Calculated properties

BaCuSb2 [I4/mmm] | DFT (PBE) | magnetic moment 0.00 μB per atom
KNaMgTiO4 [I-4] | r2SCAN meta-GGA | volume 14.6 Å³ per atom
Ru: the Ru(0001) surface with 1 F and 2 H added, structure 8b4a5c | PBEsol | energy from the start -3.62 eV
LaAgSb2 [P4/nmm], pressurized to 2 GPa | PET-OMAD-S (machine-learned potential) (remark: without LO-TO splitting) | highest zone-center phonon 159 cm⁻¹; vs expt.: LaAgSb2 (P4/nmm) at ambient pressure: highest zone-centre phonon 151 cm⁻¹ (single crystal, 295 K, Raman)
Ca3In10Sb2Te [P4/mmm] | r2SCAN meta-GGA | share of sunlight that a flat surface absorbs 23 % | plasmonic quality −ε1/ε2 at 532 nm 1.26 | reflectance at 532 nm 77 % | transmittance of daylight through a film 10 nm thick 17 % | contrast of the reflectance between polarisations at 532 nm 7 points | ratio of the second-greatest to the greatest of the three principal plasma energies 1
MgZn2Se3 [I-4m2] | WC | lowest optical phonon at the zone centre (negative if imaginary) 53.64 cm⁻¹
GdCr2GaGe [I4mm] | r2SCAN meta-GGA | largest atomic moment 7.11 μB | magnetisation 0.90 T | size of the spin polarisation at Fermi level 4 % | lead of parallel spins over the best other order -220 meV per magnetic atom
Na2SnBi [P4/mmm] | r2SCAN+rVV10 | least plasma energy over polarisations 1.89 eV | share of sunlight that a flat surface absorbs 22 % | plasmonic quality −ε1/ε2 at 633 nm 7.90 | reflectance at 633 nm 69 % | contrast of the reflectance between polarisations at 633 nm 82 points
KH2F2(BF4) [C2] | DFT (PBE) | computed band gap 7.67 eV
PuPdB2 [Pnma] | DFT (PBE) | volume 13.4 Å³ per atom
ordered Ta0.5Nb0.5C [P-6m2], Bi_Ta, sublattice concentration 1/8 | PET-OMAD-S (machine-learned potential) | substitution energy 6.56 eV
NaBaSb [P-62m] | HSE06 hybrid DFT | computed least direct gap 1.35 eV